DFT results

crystal & symmetry & system & functional & remark & calculated E$_{g}$ [eV] & lab value \\
\hline
monoclinic InO$_{2}$H$_{2}$F & Cc, #9 & - & r2SCAN+rVV10 & - & 3.30 & - \\
tetragonal Fe$_{2}$BaAs$_{2}$ & - & - & DFT-PBEsol & - & 0.00 & Fe2BaAs2 (phase not stated): band gap = 0 eV (a metal, no gap) \\
Sr2MoWO8 & I-4 & - & DFT-PBEsol & - & 3.89 & - \\
hexagonal VCsF$_{3}$ & P6$_{3}$/mmc, #194 & - & hybrid DFT (HSE06) & - & 3.64 & - \\
Hg3SSeTe & P3m1 & - & DFT (LDA) & - & 0.00 & - \\
tetragonal B$_{2}$NAs & P-4m2, #115 & (001)-plane biaxial strain: +2% & hybrid DFT (HSE06) & - & 0.84 & - \\
orthorhombic HgSrSe$_{2}$ & Pmc2$_{1}$, #26 & - & hybrid DFT (HSE06) & - & 1.59 & - \\
GaN & P3m1 & - & r2SCANh & - & 2.48 & GaN (hexagonal, P63mc): band gap = 3.36 eV (300 K) \\
NiAs-type PtSn & P63/mmc & -2.4% biaxial strain in the (0001) plane & DFT-PBE & - & 0.00 & unstrained PtSn (B8_1, P63/mmc): band gap = 0 eV (a metal, no gap) \\
β-CuPd & - & (001)-plane biaxial strain: +2.4% & DFT (r2SCAN) & - & 0.00 & unstrained CuPd (Pm-3m): band gap = 0 eV (metallic, no gap) \\
LaPt4In & F-43m & - & hybrid DFT (HSE06) & - & 0.00 & - \\
ErMoB3 & P21/m & - & DFT-PBE & 4f levels left out & 0.00 & - \\
trigonal ZnCdTe$_{2}$ & P3m1, #156 & - & HSEsol & - & 1.38 & - \\
CsCl-type RuTi & - & at 9 gigapascals & DFT-PBE & - & 0.00 & RuTi (B2, Pm-3m) at ambient pressure: band gap = 0 eV (a metal, no gap) \\
orthorhombic Si$_{2}$CSn & Fmm2, #42 & +2% axial strain in the [001] direction & DFT-PBEsol & - & 0.00 & - \\
hexagonal SiGe & P-6m2, #187 & - & DFT (LDA) & - & 0.24 & Si0.5Ge0.5 (alloy, amorphous): optical gap = 1.45 eV (film, hydrogenated a-Si,Ge:H, about 50 at.% Ge, glow discharge, Tauc plot) \\
CaZn2O3 & Cmc21 & - & hybrid DFT (HSE06) & - & 3.46 & - \\
hexagonal GeSiC$_{2}$ & P-6m2, #187 & - & PBE+D3(BJ) & - & 1.32 & - \\
ilmenite-type ZnTiO3 & R-3 & - & hybrid DFT (HSE06) & - & 4.77 & band gap = 3.1 eV \\
hexagonal AlLaO$_{3}$ & P-6m2, #187 & - & GW (G0W0@PBE) & - & 3.24 & AlLaO3 (perovskite): band gap = 5.6 eV (d-state bandgap) \\
L12 Al$_{3}$Sc & - & at 5 gigapascals & DFT-PBE & - & 0.00 & - \\
trigonal Zn$_{3}$Mg$_{3}$N$_{4}$ & P3m1, #156 & - & hybrid DFT (HSE06) & - & 1.30 & - \\
monoclinic MoRbO$_{3}$F & Cm, #8 & - & hybrid DFT (HSE06) & - & 3.46 & - \\
orthorhombic Ga$_{2}$S$_{3}$ & Pmmn, #59 & - & hybrid DFT (HSE06) & - & 2.75 & Ga2S3 (α): optical gap = 3.42 eV (77 K) \\